First-principles data

Crystal	Space group	Case	Functional	Remark	Result	observed
AlSr<sub>2</sub>S<sub>8</sub>O<sub>28</sub>	P2<sub>1</sub>/c	-	r²SCAN	-	occupation n_3p per Al atom 0.8; aluminum 3p band centre (filled states only, Fermi level at zero) -6.99 eV; occupation n_3p per S atom 1.3; sulfur 3p band centre (filled states only, Fermi level at zero) -6.41 eV; occupation n_2p per O atom 4.8; oxygen 2p band centre (filled states only, Fermi level at zero) -2.98 eV	-
Sn<sub>2</sub>CaBa	Cmcm	-	r²SCAN	-	interband ε<sub>2</sub> averaged over 800–2500 nm 8.1	-
chromium tantalate (CrTaO<sub>4</sub>)	I4<sub>1</sub>md	-	r²SCAN+U	without LO-TO splitting	ω<sub>max</sub>(Γ) 858 1/cm	-
HgCu<sub>2</sub>Rb<sub>2</sub>Cl<sub>6</sub>	C2/m	-	r²SCAN+rVV10	-	minimum copper–chlorine bond distance d<sub>min</sub> 2.20 angstrom; minimum mercury–chlorine bond distance d<sub>min</sub> 2.64 angstrom; minimum rubidium–chlorine bond distance d<sub>min</sub> 3.30 angstrom	-
GaIn<sub>3</sub>Te<sub>4</sub>	R3m	-	r²SCAN+D3(BJ)	-	minimum optical phonon frequency ω<sub>min</sub> at the Γ point (imaginary modes negative) 15.93 1/cm	-
MnVF5	C2/c	-	r²SCAN+U	-	minimum vanadium–fluorine bond distance d<sub>min</sub> 1.90 angstrom; minimum manganese–fluorine bond distance d<sub>min</sub> 2.04 angstrom	-
Co4Cu	I4/m	on the lattice of Ir4Cu	r²SCAN	-	DOS near E<sub>F</sub> (about ±0.2 eV) 0.936 states/eV per atom; DOS spin polarization near E<sub>F</sub> -70.38 %; largest atomic spin magnetic moment 2.060 μ_B	-
Nb<sub>3</sub>Ti<sub>5</sub>	Pmm2	-	r²SCAN	-	g(E<sub>F</sub>) 1.14 per eV per atom	-
Zn<sub>5</sub>Hg<sub>2</sub>S<sub>4</sub>Se<sub>3</sub>	R3m	-	PET-OMAD-S (machine-learned potential)	-	mean atomic volume 22.2 A^3/atom	-
BiMgO<sub>5</sub>As	P-1	-	r²SCAN	-	elastic constant C<sub>45</sub> 23.3 GPa; elastic constant C<sub>46</sub> 0.4 GPa; elastic constant C<sub>56</sub> 7.4 GPa	-
InNi<sub>2</sub>Dy<sub>4</sub>Ge<sub>4</sub>	C2/m	-	r²SCAN	-	minimum nickel–germanium bond distance d<sub>min</sub> 2.36 angstrom; minimum indium–germanium bond distance d<sub>min</sub> 2.85 angstrom; minimum dysprosium–germanium bond distance d<sub>min</sub> 2.90 angstrom	-
copper magnesium tin sulfide (Cu<sub>2</sub>MgSnS<sub>4</sub>)	I-42m	free carriers (electrons)	r²SCAN + spin-orbit coupling	The undoped crystal's own electrons and holes change the coefficient by 10 μV/K or more up to 10¹⁸ per cm³ at 900 K, and the second set's often at heavier doping and lower temperature too. Those values hang on the gap, and on giving electrons and holes the same relaxation time. r2SCAN usually makes a gap too narrow. HSE06 gives these bands a gap of 1.47 eV	peak τ-scaled power factor σS²/τ at 300 K under the constraint abs(S) ≥ 100 μV K⁻¹ 1.6 ×10¹⁰ W/(m K² s); peak τ-scaled power factor σS²/τ at 600 K under the constraint abs(S) ≥ 100 μV K⁻¹ 4.3 ×10¹⁰ W/(m K² s); peak τ-scaled power factor σS²/τ at 900 K under the constraint abs(S) ≥ 100 μV K⁻¹ 12 ×10¹⁰ W/(m K² s)	-
GaAlB2As4	Amm2	-	HSE	-	calculated E<sub>g</sub>^dir 1.425 eV	-
interface between LaSi and a-ZrO<sub>2</sub>	-	-	r²SCAN with HSE06 band edges	a learned potential made the glass; doubtful	Schottky barrier Φ<sub>p</sub> 4.37 eV	-
cadmium germanium phosphide chalcopyrite	-	-	r²SCAN	-	modulus of rigidity (G) 38.9 GPa; elastic modulus (E) 99.4 GPa; Poisson ratio (ν) 0.28; mass per unit volume 4.57 g/cc; bulk modulus of elasticity 74.1 GPa; universal anisotropy 0.68	density 4.48 g/cm³ (chalcopyrite)
amorphous Ge35Sb21S31Te13	-	-	r²SCAN+rVV10	a learned potential made the glass; its conductivities tend to be high	minimum thermal conductivity κ<sub>min</sub> at 300 K from the Cahill model 0.37 W/m·K; high-temperature k<sub>min</sub> from the Cahill model 0.38 W/m·K; speed of sound (longitudinal) 2.90 km s⁻¹; shear sound velocity 1.64 km s⁻¹	-
In<sub>5</sub>CuY	P4/mmm	-	PET-OMAD-S (machine-learned potential)	-	Hill-averaged shear modulus G<sub>H</sub> 18.32 GPa; VRH-averaged elastic modulus E 50.08 GPa; C<sub>11</sub> 85.07 GPa; C<sub>12</sub> 50.69 GPa; C<sub>13</sub> 52.64 GPa; C<sub>33</sub> 81.72 GPa	-
Zn<sub>2</sub>Si<sub>2</sub>AsP<sub>3</sub>	C2	Si antisite on the Zn site, in the growth regime where the defect forms most readily	r²SCAN with HSE06 band edges	-	formation energy with the Fermi level at midgap 1.22 eV	-
Ca8As5Br	I-4	-	r²SCAN+rVV10 shifted to the HSE06 gap	-	refractive index at 589 nm (E ⊥ c) 3.30; real part of the refractive index for E ∥ c at 589 nm 3.39	-
zinc-blende beryllium sulfide	-	-	r²SCAN + spin-orbit coupling	-	SO split-off energy 0.093 eV; magnitude of the valence-band spin splitting 0.00 meV; spin splitting of the conduction band 0.00 meV	-
Al<sub>2</sub>GaInO<sub>6</sub>	R-3	neutral In vacancy, 40 atoms per supercell	PBEsol+SOC	-	net spin magnetisation per cell 2.999 μ_B; largest atomic spin magnetic moment 0.266 μ_B; maximum absolute site-resolved orbital moment m<sub>orb</sub> 0.002 μ_B	-
KAgGaF6	C2	-	r²SCAN	-	conduction-band density-of-states effective mass 7.8 mₑ; N<sub>C</sub> (300 K) 5.5e+20 per cm³; energy separation to the next conduction band of the same spin 4.34 eV; energy separation to the opposite-spin conduction band minimum 3.81 eV; m<sub>h</sub> 10 mₑ; density-of-states mass m<sub>d</sub>* for holes 6.7 mₑ	-
F-43m ZnSe(100) on Fm-3m NiO(100)	-	-	r²SCAN+rVV10 with HSE06 band edges	-	E<sub>v</sub>(ZnSe) - E<sub>v</sub>(NiO) 0.807 eV; E<sub>c</sub>(ZnSe) - E<sub>c</sub>(NiO) -1.48 eV	-
SiC	P3m1	-	r²SCAN	-	mean atomic volume 10.3 A^3/atom	SiC (R3m): volume 10.35 Å³/atom (diffraction)